Experimental results

Researchers measured C8H8BrN3O2S (P-1, 46 atoms per cell, 292 K, diffraction) and found that its unit cell volume is 533 Å³.
When Gd2Mo5O18 (Pbcn, Z = 4, 296 K, diffraction) is measured, the unit cell volume is 1700 Å³.
Researchers measured Sr3NbFe3Si2O14 (P321, 23 atoms per cell, 295 K, X-ray powder diffraction) and found that its unit cell volume is 303 Å³.
Researchers measured BiH13C4SI5N (P212121, Z = 4, 293 K, diffraction) and found that its unit cell volume is 1760 Å³.
Researchers measured LaAl4 (D1_3, I4/mmm, 10 atoms per cell) and found that its unit cell volume is 200 Å³.
Researchers measured Tb2O2Bi (ThCr2Si2 type, I4/mmm, 10 atoms per cell) and found that its unit cell volume is 202 Å³.
When Fe3P (Fe3P type, I-4, Z = 8) is measured, the unit cell volume is 370 Å³.
When Cs2AgAuCl6 (tetragonal perovskite superlattice, I4/mmm, 20 atoms per cell) is measured, the unit cell volume is 600 Å³.
When TaC (face-centred cubic, Fm-3m, 8 atoms per cell) is measured, the unit cell volume is 89 Å³.
When Li2GaRh (F-43m, 16 atoms per cell) is measured, the unit cell volume is 220 Å³.
Researchers measured Tl2HgSiSe4 (I-42m, Z = 2) and found that its unit cell volume is 428 Å³.
Researchers measured Ag3YCl6 (Na3GdCl6 type, R-3, hexagonal axes, 30 atoms per cell) and found that its unit cell volume is 748 Å³.
Researchers measured NaYO2 (R-3m, hexagonal axes, 12 atoms per cell, powder XRD) and found that its unit cell volume is 167 Å³.
When NbAl3 (D0_22, I4/mmm, Z = 2) is measured, the unit cell volume is 127 Å³.
Researchers measured TiB2 (hexagonal, P6/mmm, Z = 1) and found that its unit cell volume is 26 Å³.
Researchers measured BaSm2PdO5 (P4/mbm, 18 atoms per cell, diffraction) and found that its unit cell volume is 261 Å³.
Researchers measured Y3Ag2Al7 (R-3m, hexagonal axes, 36 atoms per cell, polycrystal, powder XRD) and found that its unit cell volume is 699 Å³.
Researchers measured Pt3Mg (Cu3Au type, Pm-3m, Z = 1) and found that its unit cell volume is 60 Å³.
When C (graphite, P63/mmc, 4 atoms per cell) is measured, the unit cell volume is 35 Å³.
When CsYbSe2 (P63/mmc, 8 atoms per cell, 153 K, diffraction) is measured, the unit cell volume is 247 Å³.
Researchers measured NaMnP (P4/nmm, 6 atoms per cell, neutron powder diffraction) and found that its unit cell volume is 115 Å³.
When Sr2RuO4 (I4/mmm, 14 atoms per cell, diffraction) is measured, the unit cell volume is 190 Å³.
Researchers measured Mn0.25NbS2 (alloy, hexagonal, P63/mmc, Z = 8, X-ray diffraction) and found that its unit cell volume is 477 Å³.
Researchers measured C2H4ON (Ama2, Z = 12, 298 K, diffraction) and found that its unit cell volume is 854 Å³.
When PbWO4 (I41/a, 24 atoms per cell, 290 K, diffraction) is measured, the unit cell volume is 356 Å³.
Researchers measured LaRu2 (cubic Laves phase, MgCu2 type, Fd-3m, 24 atoms per cell) and found that its unit cell volume is 457 Å³.
Researchers measured Ag3SnP7 (P21/m, 22 atoms per cell, diffraction) and found that its unit cell volume is 436 Å³.
When ZnCO3 (calcite type (smithsonite), R-3c, hexagonal axes, 30 atoms per cell, 299 K, X-ray diffraction) is measured, the unit cell volume is 282 Å³.
When Ho7Co6Sn23 (P-3m1, 36 atoms per cell, diffraction) is measured, the unit cell volume is 787 Å³.
When La2In (P63/mmc, 6 atoms per cell, powder) is measured, the unit cell volume is 194 Å³.
Researchers measured C8H2O8Os3S2 (C2/c, Z = 4, diffraction) and found that its unit cell volume is 1500 Å³.
When ZrC (NaCl (B1) type, Fm-3m, 8 atoms per cell) is measured, the unit cell volume is 104 Å³.